## NbLuO4 (010) (P2/c, #13), terminated by 2 O, with Lu beneath, from the bulk band edges
HSE06 hybrid DFT results
CBM depth below vacuum: 3.62 eV

## FeMnTi6 (I4/mmm, #139)
r2SCAN meta-GGA results
NN Ti–Fe separation: 2.56 Å
NN Ti–Mn separation: 2.56 Å
shortest Ti–Ti bond length: 2.86 Å

## Cs2MnU2Te6 (C2/m)
r2SCAN+rVV10 results
band center ε_5f − E_F of occupied U states: -0.82 eV
number of electrons in occupied 5s states per Te atom: 1.7
band center ε_5s − E_F of occupied Te states: -10.74 eV
number of electrons in occupied 5p states per Te atom: 4.6
band center ε_5p − E_F of occupied Te states: -2.25 eV

## Au3NbTa (Cmcm, #63)
HSE06 hybrid DFT results
electronic density of states near the Fermi level (within about 0.4 eV): 0.528 states/eV per atom
mixing energy relative to Nb2Au3 and Ta2Au3 in the I4/mmm structure: -4.858 meV atom⁻¹

## SnIn2ZnSb4 (I-42m, #121)
r2SCAN+rVV10 results
enthalpy of formation: -0.14 eV per atom

## Tm2BaSe4 (Pnma, #62), T = 300 K
r2SCAN+rVV10 results
κ_ph: 2.6 W m⁻¹ K⁻¹
lattice thermal conductivity without isotope scattering: 2.6 W m⁻¹ K⁻¹
κ_lat (grain size 100 nm): 1.8 W m⁻¹ K⁻¹
phononic thermal diffusivity: 1.8 mm²/s
C_V per unit volume: 1.45 MJ/(m³ K)
C_v-weighted anharmonic phonon linewidth as % of frequency: 1.1

## Cs2NaBiBr6 (Fm-3m)
r2SCAN+rVV10 results
mean atomic volume: 36.4 Å^3/atom

## IrAg2Zn8 (Immm)
r2SCAN meta-GGA results
real permittivity ε′ at 633 nm: -5.6
ε_2 at 633 nm: 18

## Ti4BaO9 (Pmmn, #59)
r2SCAN meta-GGA results
remark: without LO-TO splitting
highest optical phonon frequency at Γ: 882 cm-1
measured: highest zone-centre phonon = 847 cm⁻¹ (polycrystal, 295 K, Raman)

## wurtzite-stannite MgCu2SiSe4, conduction-band electrons
r2SCAN+SOC results
Seebeck coefficient at 300 K and a carrier concentration of 1e+18 cm⁻³: -272 μV/K
Seebeck coefficient at 300 K and a carrier concentration of 1e+19 cm⁻³: -106 μV/K
Seebeck coefficient at 300 K and a carrier concentration of 1e+20 cm⁻³: -40 μV/K

## FrCaI3 (P63/mmc)
r2SCAN+rVV10 results
energy above hull (E_hull): 9 meV atom⁻¹
ρ: 4.72 g/cc
formation energy E_f calculated with spin–orbit coupling (SOC): -1.806 eV per atom

## ZnCu4Y2Ge3 (P-4m2, #115)
r2SCAN meta-GGA results
mean atomic volume: 16.5 Å^3/atom

## Cd2SiO4 (Fddd, #70)
GW (G0W0 from r2SCAN) results
calculated min. direct gap: 3.94 eV
Z factor at the valence band edge: 0.78
Z_CBM: 0.84
calculated E_g^SOC: 3.80 eV
calculated direct band gap with SOC: 3.94 eV

## Ga3RhCo2Zr3 (P-62m, #189)
r2SCAN+SOC results
orbital magnetic moment of cobalt with spins along the a axis: 0.046 μB

## Ta5HfB4 (P4/m, #83)
r2SCAN meta-GGA results
average net Bader charge per Hf atom: 1.08 e
average net Bader charge per Ta atom: 0.89 e
average net Bader charge per B atom: -1.38 e

## OsSbTe (P21/c)
r2SCAN+SOC results
remark: The undoped crystal's own electrons and holes change the coefficient by 10 μV/K or more up to 10¹⁹ per cm³ at 900 K, and the second set's often at heavier doping and lower temperature too. Those values hang on the gap, and on giving electrons and holes the same relaxation time. r2SCAN usually makes a gap too narrow. HSE06 gives these bands a gap of 1.34 eV
intrinsic S at T = 600 K (DOS scattering model): -340 μV/K
intrinsic S at T = 900 K (DOS scattering model): -190 μV/K

## Bi4Pt2Ba3 (C2/m, #12)
r2SCAN+rVV10 results
volume-specific absorption cross-section σ_abs/V of a small sphere in H₂O (400–700 nm): 15 μm²/μm³
volume-specific absorption cross-section σ_abs/V of a small sphere in H₂O (700–1350 nm): 4.1 μm²/μm³

## ordered Mg0.5Zn0.5Se (R3m, #160), (0001) biaxial strain, ε = -1.2%
G0W0+BSE results
n(589 nm) with excitonic effects: 2.651

## C16H24B2P2 (P-1, #2)
r2SCAN+rVV10 shifted to the HSE06 gap results
photon energy hν at the 1 per micron onset of direct absorption: 5.18 eV
calculated onset energy in excess of the band gap E_g: 0.18 eV
photon energy hν at the 10 per micron onset of direct absorption: 5.40 eV
α at 589 nm (direct transitions only): 0.00 per μm
photovoltaic efficiency limit of a 0.5 μm film from direct optical transitions: 0.0 %

## tetragonal copper tungsten sulfide (001) on top of tetragonal BST50(110) [perovskite (100)]
r2SCAN+rVV10 results
separation work: 0.46 J m⁻²
shortest interatomic distance across the interface: 2.81 Å
interfacial dipole shift: -0.90 eV

## MgHBr (R-3m)
r2SCAN+rVV10 results
net spin moment: 0.00 μ_B/atom

## CdCu2SiSe2S2 (C2, #5), P_Si
r2SCAN with HSE06 band edges results
(1+/0) defect level above the top of the valence band: 1.43 eV
(1+/0) defect level below the bottom of the conduction band: 0.44 eV
(0/1-) defect level above the top of the valence band: 1.58 eV
(0/1-) defect level below the bottom of the conduction band: 0.28 eV

## PtTa (Pmma, #51)
DFT (PBEsol) results
electronic density of states near the Fermi level (within about 0.2 eV): 0.787 states/eV per atom
average Fermi velocity: 4.024 10⁵ m/s
G_Hill: 121.5 GPa
VRH Young's modulus: 316.9 GPa
Poisson's ratio (Hill): 0.304
speed of sound (longitudinal, polycrystalline): 4.694 km/s

## Cd2HgSeS2 (Cmc21, #36)
r2SCAN+SOC results
spin-orbit split-off energy: 0.12 eV
energy separation of the spin-split valence bands: 0.00 meV
spin-splitting energy ΔE (CB): 0.00 meV

## Ru7Ti2 (Fmmm, #69)
r2SCAN meta-GGA results
electronic density of states near the Fermi level (within about 0.2 eV): 1.209 states/eV per atom

## Ni3PtSi2 (P-6m2, #187), at 1.5 GPa
HSE06 hybrid DFT results
calculated E_gap: 0.00 eV

## Ir6ScSi4 (P-6m2, #187)
r2SCAN meta-GGA results
resistivity × MFP, worst axis: 34.5 ×10⁻¹⁶ Ω m²

## RhGeTe (P21/c, #14)
r2SCAN shifted to the HSE06 gap results
long-wavelength limit of the optical refractive index n_∞: 4.56
ε_inf: 20.8
index of refraction n for 589 nm light: 4.82
birefringence in the long-wavelength limit: 0.684
refractive-index anisotropy at 589 nm: 0.922
photon energy hν at the 1 per micron onset of direct absorption: 1.03 eV

## MgBe2H6 (C2/c)
HSE06 hybrid DFT results
calculated E_gap: 5.88 eV

## CrCuP2Se6 (C2, #5)
r2SCAN+rVV10 results
effective mass of conduction electrons along a direction inclined 8° to the reciprocal lattice vector a*: 1.3 m0
electron effective mass along the b axis: 1.5 m0
m_e* at 8° from c: 1.7 m0

## SnTiTlCl6 (C2/c, #15)
r2SCAN+U+rVV10 results
NN Ti–Cl separation: 2.38 Å
NN Sn–Cl separation: 2.67 Å
NN Tl–Cl separation: 3.12 Å

## Sr2PN3 (Cmce, #64), T = 600 K
r2SCAN meta-GGA results
κ_ph: 3.4 W m⁻¹ K⁻¹
lattice thermal conductivity without isotope scattering: 3.4 W m⁻¹ K⁻¹
κ_lat (grain size 100 nm): 2.5 W m⁻¹ K⁻¹
phononic thermal diffusivity: 1.3 mm²/s
C_V per unit volume: 2.59 MJ/(m³ K)
C_v-weighted anharmonic phonon linewidth as % of frequency: 3.0